DFT results

1. AlN, interstitial germanium (Ge_i) diffusion, wurtzite, neutral charge state: DFT (r2SCAN) (remark: this method missed its lab check) energy barrier for diffusion within the (0 0 1) plane 1.10 eV
2. PtO2 (P63mc), Pt vacancy: r²SCAN+rVV10 with HSE06 band edges (remark: further charges may be stable) charge-state transition level (0/-) referenced to the VBM 0.84 eV, charge-state transition level (0/-) under the CBM 2.21 eV, charge-state transition level (-/2-) referenced to the VBM 2.41 eV, charge-state transition level (-/2-) under the CBM 0.64 eV, charge-state transition level (2-/3-) referenced to the VBM 2.99 eV, charge-state transition level (2-/3-) under the CBM 0.05 eV
3. amorphous TiO₂–Y₂O₃–ZrO₂ (47.3 mol% TiO₂, 21.2 mol% Y₂O₃, 31.5 mol% ZrO₂): r²SCAN+rVV10 (remark: a learned potential made the glass) optical relative permittivity ε_opt 4.63, static dielectric constant 23.3
4. cubic Ba2FeInO6 (Fm-3m): hybrid DFT (HSE06) (remark: not the ground state) modulus of rigidity (Hill average) 86.16 GPa, Hill-averaged Young's modulus 215.4 GPa, elastic stiffness constant C11 247.8 GPa, elastic stiffness constant C12 91.59 GPa, elastic stiffness constant C44 91.99 GPa, largest local magnetic moment (spin contribution) 2.859 μB
5. monoclinic InGaZnO4 (P2/m), fluorine–tungsten defect pair (F_O–W_In), ordered arrangement of the alloy atoms: PBE0 (remark: at or just beyond a band edge in HSE06) charge-state transition level (2+/+) referenced to the VBM 3.56 eV, charge-state transition level (2+/+) under the CBM 0.12 eV
6. trigonal MgSnTe2 (P3m1), absolute temperature 300 K: r²SCAN+rVV10 frequency at 50% cumulative lattice thermal conductivity 31 cm⁻¹, frequency at 90% cumulative lattice thermal conductivity 63 cm⁻¹
7. cubic LaYZnGa (F-43m): DFT (r2SCAN) mean atoms-in-molecules (AIM) charge on La 1.15 e, mean atoms-in-molecules (AIM) charge on Y 1.48 e, mean atoms-in-molecules (AIM) charge on Zn -1.06 e, mean atoms-in-molecules (AIM) charge on Ga -1.57 e
8. monoclinic Li3MgIr4Zn4 (Cm): DFT (PBEsol) average DOS within approximately ±0.4 eV of the Fermi level 0.628 states/eV per atom
9. cubic Fe3Sn (Pm-3n): DFT (r2SCAN) ρ_calc 8.413 g/cm³, average nearest-neighbor distance 2.489 angstrom, lattice constant a 4.835 angstrom, average distance from the Sn site to its 12 nearest neighbors 2.703 angstrom
10. TaW (Fd-3m): PBEsol+SOC temperature coefficient of resistance (TCR) at 300 K 0.36 % per K, electrical resistivity at 77 K 0.99 μΩ cm, lowest 8 nm nanowire resistivity among the three axes at 300 K 15 μΩ cm, current-weighted carrier mean free path ℓ (300 K) 11 nm, Drude momentum relaxation time at 300 K 12 fs, electronic thermal conductivity LσT at 300 K (Wiedemann–Franz) 110 W m-1 K-1
11. rhombohedral NiO (R-3m), ε_[1-100] = -3%, uniaxial: r²SCANh magnetization M 0.00 μ_B/atom
12. trigonal TaMoN2 (P321): hybrid DFT (HSE06) formation energy -0.73 eV/atom
13. orthorhombic VCo5Pt6 (Immm): DFT (r2SCAN) ρλ along the worst axis 18.1 ×10⁻¹⁶ Ω m², transport spin polarization Pt 47 %
14. tetragonal Zr5Si3 (I4/mcm): DFT (r2SCAN) rigidity modulus 60.7 GPa, Young modulus 158 GPa, Poisson's ratio ν 0.30, ρ_calc 5.91 g/cm³, bulk modulus −V(∂P/∂V) 131 GPa, AU 1.2; vs lab value: Zr5Si3 (P63/mcm): Young's modulus 220 GPa, density 5.9 g/cm³
15. Ca2Mn2P2N (C2/m): DFT (r2SCAN) average spin moment ms per Mn site including the moments it induces 3.38 μB
16. tetragonal BaGa3Si (I4mm): BEEF-vdW (remark: doubtful: it includes the strain energy of another functional's geometry) formation energy -0.35 eV/atom
17. orthorhombic MgRuAl (Pmmm): DFT (PBEsol) average DOS within approximately ±0.4 eV of the Fermi level 0.514 states/eV per atom, DOS spin polarization near EF -2.41 %, largest local magnetic moment (spin contribution) 0.191 μB
18. rhombohedral Cs3Na3MgBr8 (R-3m): hybrid DFT (HSE06) calculated minimum vertical gap between the valence and conduction bands 5.10 eV, calculated band gap with SOC 4.93 eV, calculated SOC-corrected minimum direct gap 4.93 eV
19. NiAs-type CrTe: DFT (r2SCAN) average linear CTE at 100 K 12.4 ppm/K, average linear CTE at 200 K 15.3 ppm/K, average linear CTE at 300 K 16.0 ppm/K, average linear CTE at 400 K 16.2 ppm/K, average linear CTE at 500 K 16.4 ppm/K, average linear CTE at 700 K 16.5 ppm/K; vs lab value: linear thermal expansion coefficient -9.6 10⁻⁶/K (280 to 340 K, variable-temperature X-ray diffraction)
20. hexagonal Bi3SiO7 (P6_3): hybrid DFT (HSE06) calculated spin-resolved band gap (one channel) 4.43 eV
21. trigonal TaNbInC (P-3m1): DFT (r2SCAN) absolute value of the nuclear quadrupole coupling constant of niobium 33.4 MHz, highest-frequency Nb NQR line 5.56 MHz, Vzz at the In nucleus -20.3 ×10²¹ V/m², indium electric field gradient (EFG) asymmetry parameter 0.00, absolute value of the nuclear quadrupole coupling constant of indium 379 MHz, highest-frequency In NQR line 63.2 MHz
22. hexagonal ScTi2B6 (P6/mmm), in the unit cell of ScV2B6: DFT (r2SCAN) compression modulus 302 GPa
23. hexagonal Mn6Si2B (P-62m): DFT (r2SCAN) rigidity modulus 104 GPa, Young modulus 248 GPa
24. W2MoSe2S4 (P-6m2), N on Se's site, in the growth that favours it most: r²SCAN+rVV10 with HSE06 band edges ΔHf (EF = E_VBM + Eg/2) 1.08 eV
25. Sr-hardystonite (Sr2ZnSi2O7): DFT (r2SCAN) cV(298 K) 0.521 J/g·K
26. cubic TaN(100)/PtGeSe(010) junction: r²SCAN+rVV10 shortest distance across the interface 2.62 angstrom, interface dipole barrier -2.15 eV
27. cubic TiV3C4 (Pm-3m): DFT (r2SCAN) ρ_calc 5.62 g/cm³, signed distance to the hull of all other phases (positive above) 66 meV atom⁻¹, atomization energy per atom 6.78 eV/atom, DOS(EF) 0.49 per eV per atom
28. a-Si0.57Al0.43O1.53N0.17: r²SCAN+rVV10 (remark: a learned potential made the glass; this method failed its lab check; its conductivities tend to be low) harmonic (Allen-Feldman) thermal conductivity at 600 K 1.32 W m-1 K-1
29. monoclinic Ag2Al2TeSe3 (C2): r²SCAN+rVV10 average Bader volume per Ag atom 23.5 Å3, average Bader volume per Al atom 6.7 Å3, average Bader volume per Te atom 41.9 Å3, average Bader volume per Se atom 34.4 Å3
30. hexagonal GdPt2In (P6_3/mmc): DFT (r2SCAN) (remark: metallic, and in good metals electrons carry most of the heat) Pugh's ratio B/G 3.15, vl 3.73 km/s, transverse speed of sound 1.76 km/s, average acoustic velocity 1.98 km/s, T_Debye 216 K, minimal lattice thermal conductivity (k_min) 0.54 W m-1 K-1
31. orthorhombic InGa3PNSb2 (Pmm2): PET-OMAD-S (machine-learned potential) formation energy 0.02 eV/atom
32. orthorhombic Zn2TaN3 (Cmc2_1), titanium substituting for tantalum, at the chemical potentials of the host's decomposition phases: r²SCAN with HSE06 band edges charge-state +2 formation energy (EF at the VB maximum) 1.70 eV, charge-state +1 formation energy (EF at the VB maximum) 2.55 eV, charge-state -1 formation energy (EF at the VB maximum) 2.73 eV